Computed values

| compound | space group | system | measured | functional | remark | result |
|---|---|---|---|---|---|---|
| SrMgZnGa<sub>2</sub> | I-4m2, no. 119 | biaxially strained by +1.5% in the (110) plane, cell otherwise fixed | - | hybrid DFT (HSE06) | - | lowest optical phonon at the zone centre (negative if imaginary) 89.18 cm⁻¹ |
| Sr<sub>2</sub>InTaO<sub>6</sub> | I4/m, no. 87 | strontium vacancy | - | r2SCAN with HSE06 band edges | The perfect crystal gains by a distortion that a defect or a carrier set off in another calculation, so it is probably unstable at 0 K, and these numbers are for the undistorted form | zero phonon line (electron capture at charge -1) 4.63 eV; relaxation energy (electron capture at charge -1) 1.26 eV; mean phonon energy (electron capture at charge -1) 51 meV; lower bound on the Huang Rhys factor (electron capture at charge -1) 24.6; classical barrier to nonradiative capture (electron capture at charge -1) 2.27 eV; emission peak if radiative (electron capture at charge -1) 3.38 eV |
| CdGa4As4S | R3m | electrons | - | HSE06 + SOC | - | highest power factor over relaxation time (with a coefficient of at least 100 microvolt per K, 300 K) 1.1 ×10¹⁰ W/(m K² s); highest power factor over relaxation time (with a coefficient of at least 100 microvolt per K, 600 K) 2.9 ×10¹⁰ W/(m K² s) |
| Na<sub>2</sub>YInO<sub>4</sub> | P2/m, no. 10 | - | - | WC | doubtful | hole mass (harmonic mean over directions) 1.192 m_e |
| GdY(PO<sub>4</sub>)<sub>2</sub> | I-4m2, no. 119 | - | - | DFT (r2SCAN) | - | site moments (Gd) 6.88 μB |
| CdZnPdF<sub>6</sub> | P-31c, no. 163 | - | - | DFT (r2SCAN) | - | Neel temperature 1.8 K; mean field temperature 2.6 K; Curie Weiss temperature -4.4 K; magnon bandwidth 0.90 meV; fastest magnon speed 0.64 km/s; slowest magnon speed 0.24 km/s |
| BaMg5Au3 | Cmcm | - | - | DFT (r2SCAN) | - | interband ε2 (0.5 eV) 89; interband ε2 (0.75 eV) 50; interband ε2 (1 eV) 33; interband ε2 (1.25 eV) 23; interband ε2 (1.5 eV) 19; interband ε2 (2 eV) 12 |
| CsTmSiS4 | P2_12_12_1 | - | - | r2SCAN+rVV10 | without LO-TO splitting | highest zone-center phonon 573 cm-1 |
| ScTaC | Pmmn | - | - | DFT (r2SCAN) | - | shear modulus 86.0 GPa; Young's modulus 213 GPa; Poisson ratio 0.24; density 8.53 g/cm³; hydrostatic bulk modulus 120 GPa; universal anisotropy index 1.9 |
| Na<sub>2</sub>Li<sub>2</sub>Sr<sub>2</sub>CaSi<sub>2</sub>N<sub>6</sub> | Cm, no. 8 | - | - | an estimate of Ce³⁺'s light (PBEsol ΔSCF and a learned potential's force constants, scaled to measurement) | - | estimated energy of Ce³⁺'s 5d-4f emission 2.30 eV |
| AlInN<sub>2</sub> (100) [Pmc2<sub>1</sub>] [wurtzite (11-20)]/InP (110) [F-43m] junction | - | - | - | r2SCAN+rVV10 with HSE06 band edges | - | valence offset (film less substrate) -1.20 eV; conduction offset (film less substrate) -0.06 eV |
| AgBr (silver bromide) | P4<sub>2</sub>/mnm, no. 136 | - | AgBr (Fm-3m): formation enthalpy -100.42 kJ/mol, or -0.52039 eV/atom (298 K) | DFT (PBEsol) | - | formation energy -0.36 eV/atom |
| BaCdPo<sub>2</sub> | Pnma, no. 62 | - | - | HSE06+D3 | - | calculated band gap 1.07 eV |
| V<sub>3</sub>WCr<sub>2</sub> | P4/mmm, no. 123 | - | - | DFT (r2SCAN) | - | electrons per atom (filled shells, V 3d) 3.9; band centre from the Fermi level (filled shells, V 3d) -1.57 eV; electrons per atom (filled shells, W 5d) 5.1; band centre from the Fermi level (filled shells, W 5d) -2.28 eV; electrons per atom (filled shells, Cr 3d) 5.2; band centre from the Fermi level (filled shells, Cr 3d) -1.59 eV |
| Co<sub>2</sub>(SeO<sub>3</sub>)Cl<sub>2</sub> | P2<sub>1</sub>/m, no. 11 | - | - | r2SCAN+U+rVV10 | - | volume 15.8 Å³/atom |
| La<sub>2</sub>P<sub>3</sub>N<sub>7</sub> | C2/c, no. 15 | - | - | DFT (r2SCAN) | - | nearest neighbours (P–N) 1.58 Å; nearest neighbours (La–N) 2.46 Å |
| Sr<sub>2</sub>RhAu | Amm2, no. 38 | - | - | DFT (r2SCAN) | - | plasma frequency 1.57 eV; rms Fermi velocity 3.24 ×10⁵ m/s; resistivity times mean free path 72.8 ×10⁻¹⁶ Ω m²; lowest plasma frequency 1.31 eV; highest plasma frequency 1.84 eV; resistivity times mean free path along best axis 49.5 ×10⁻¹⁶ Ω m² |
| La<sub>2</sub>Pd<sub>6</sub>Sb | C2/m, no. 12 | - | - | DFT (r2SCAN) | - | elastic constant (C46) -6.0 GPa |
| Ba<sub>2</sub>CuAl | R3m, no. 160 | - | - | r2SCAN+rVV10 | - | quadrupole coupling size (Al) 3.36 MHz; highest NQR line (Al) 1.01 MHz |
| Nb<sub>2</sub>Ta<sub>3</sub> | C2/m, no. 12 | - | - | SevenNet-0 (machine-learned potential) | - | formation energy -0.01 eV/atom |
| Ca<sub>2</sub>HfS<sub>4</sub> | Pbam, no. 55 | - | - | DFT (r2SCAN) | - | volume 22.6 Å³/atom |
| Cs<sub>2</sub>Ca<sub>2</sub>AsSb | P4mm, no. 99 | - | - | DFT (PBEsol) | - | bulk modulus 20 GPa |
| Cd<sub>6</sub>S<sub>5</sub>Se | C2, no. 5 | neutral sulfur vacancy (site 2 of 3), 36-atom host supercell | - | hybrid DFT (HSE06) | - | calculated widest gap near the Fermi level 2.261 eV; calculated gap between filled and empty levels 2.261 eV |
| Cu2ZnCl4 | P-42m | - | - | DFT (r2SCAN) | - | formation energy -0.91 eV/atom |
| InGaAs<sub>2</sub> (001) with an Au<sub>3</sub>Cu overlayer | - | - | - | DFT (r2SCAN) | - | interface energy 0.56 J/m² |
| MgPdF<sub>6</sub> (0001) [R-3] with a SiO<sub>2</sub> (101) [P4<sub>1</sub>2<sub>1</sub>2] overlayer | - | - | - | r2SCAN+rVV10 | - | work of separation 2.34 J/m²; shortest distance across 1.57 Å; interface dipole 1.09 eV |
| La<sub>2</sub>S<sub>3</sub> (lanthanum sesquisulfide) | I-42d, no. 122 | - | - | r2SCAN+rVV10 | - | electrons per atom (filled shells, La 5d) 1.8; electrons per atom (filled shells, La 4f) 0.2; band centre from the valence band top (filled shells, La 4f) -1.40 eV; electrons per atom (filled shells, S 3p) 4.7; band centre from the valence band top (filled shells, S 3p) -1.86 eV |
| VNi<sub>3</sub>Pt<sub>12</sub> | P4/mmm, no. 123 | - | - | DFT (r2SCAN) | - | mean Bader charge (V) 1.44 e; mean Bader charge (Ni) 0.54 e; mean Bader charge (Pt) -0.25 e |
| RbCrP<sub>2</sub>Se<sub>5</sub>S<sub>2</sub> | C2, no. 5 | - | - | r2SCAN+rVV10 | - | distance to the next valence band of its spin 0.01 eV |
| SrHfO<sub>3</sub> (strontium hafnate) | Pnma, no. 62 | - | shear modulus 87.9 GPa (orthorhombic perovskite, ceramic, 298 K, 91% dense, ultrasonic pulse-echo), Young's modulus 219.8 GPa (polycrystal) | r2SCAN+rVV10 | - | shear modulus 97 GPa; Young's modulus 245 GPa |
| MgNbCo2 | P4/mmm | on the lattice of MgNbPt2 | - | hybrid DFT (HSE06) | - | lowest optical phonon at the zone centre (negative if imaginary) 71.59 cm⁻¹ |
| K<sub>2</sub>SmTmTe<sub>4</sub> | P2/m, no. 10 | - | - | hybrid DFT (HSE06) | 4f levels left out | calculated band gap 1.87 eV |